With r2SCAN+rVV10, we obtain for antifluorite rubidium oxide (Rb2O) an isochoric heat capacity (50 K) of 33.0 J/(mol K), an isochoric heat capacity (100 K) of 55.5 J/(mol K), an isochoric heat capacity (200 K) of 68.4 J/(mol K), an isochoric heat capacity (298 K) of 71.7 J/(mol K), an isochoric heat capacity (600 K) of 74.1 J/(mol K) and an isochoric heat capacity (1000 K) of 74.4 J/(mol K). In the lab, Rb2O (Fm-3m) shows a heat capacity of 74 J/(mol K) (298.15 K). With PBEsol+DMFT, we obtain for TiNi2In (Fm-3m) an electronic heat capacity coefficient γ of 11.144 mJ/(mol K²). With r2SCAN+rVV10, we obtain for ZrTiSe4 (P2/m) an energy above hull of 20 meV/atom, a cohesive energy of 5.03 eV/atom, a states at Fermi level of 0.03 per eV per atom, an unenhanced Sommerfeld coefficient of 0.36 mJ/(mol K²) and a density of 5.28 g/cm³. Calculations on Hf3NbC2Si2 (P3m1) with PBEsol+DMFT yield an electronic heat capacity coefficient γ of 9.432 mJ/(mol K²). With DFT-r2SCAN, we obtain for Pt3Bi4 (C2/m) an energy above hull of 21 meV/atom, a cohesive energy of 3.99 eV/atom, a states at Fermi level of 0.46 per eV per atom, an unenhanced Sommerfeld coefficient of 7.56 mJ/(mol K²), a density of 13.5 g/cm³ and a formation energy with spin-orbit coupling of -0.151 eV/atom. With DFT-r2SCAN, we obtain for LiLa2HO3 (Immm) a vibrational entropy (50 K) of 10.5 J/(mol K), a vibrational entropy (100 K) of 39.9 J/(mol K), a vibrational entropy (200 K) of 98.7 J/(mol K), a vibrational entropy (298 K) of 147.0 J/(mol K), a vibrational entropy (600 K) of 249.2 J/(mol K) and a vibrational entropy (1000 K) of 332.5 J/(mol K). With r2SCAN with the coupling to phonons, we obtain for La3Ni2B2N3 (I4/mmm) a Sommerfeld coefficient γ in r2SCAN, with any correction for spin-orbit coupling of 11.96 mJ/(mol K²). When it is measured, the Sommerfeld coefficient is 26 mJ/(mol K²) (roughly, with some nitrogen vacancies, from the low-temperature heat capacity, on a polycrystal). With DFT-r2SCAN, we obtain for BaCuZn (P-6m2) an energy above hull of 56 meV/atom, a cohesive energy of 2.56 eV/atom, a states at Fermi level of 0.64 per eV per atom, an unenhanced Sommerfeld coefficient of 4.53 mJ/(mol K²) and a density of 5.59 g/cm³.